Computed values

crystal, symmetry, case, theory, average volume per atom [Å3/atom], observed
fcc Ca, Fm-3m, -, r2SCAN, 43.2, volume 43.34 Å³/atom (diffraction)
body-centered cubic Ta, -, +1% biaxial strain in the (001) plane, r2SCAN, 18.2, unstrained Ta (Im-3m): volume 18.06 Å³/atom (diffraction)
CoPt4CuAl2 intermetallic, Amm2, -, r2SCAN, 13.8, -
Al4Sb3As, P-43m, -, LDA, 26.8, -
TiNbGe2 (titanium niobium germanide), Cmmm, -1% biaxial strain in the (001) plane, PBE, 16.5, -
NaBiF4 (sodium bismuth fluoride), I41/a, -, r2SCAN, 14.2, -
K8Te3Se, Pm-3m, -, PBEsol, 42.3, -
Cu4NbS4Cl, I-4, -, r2SCAN+rVV10, 19.0, -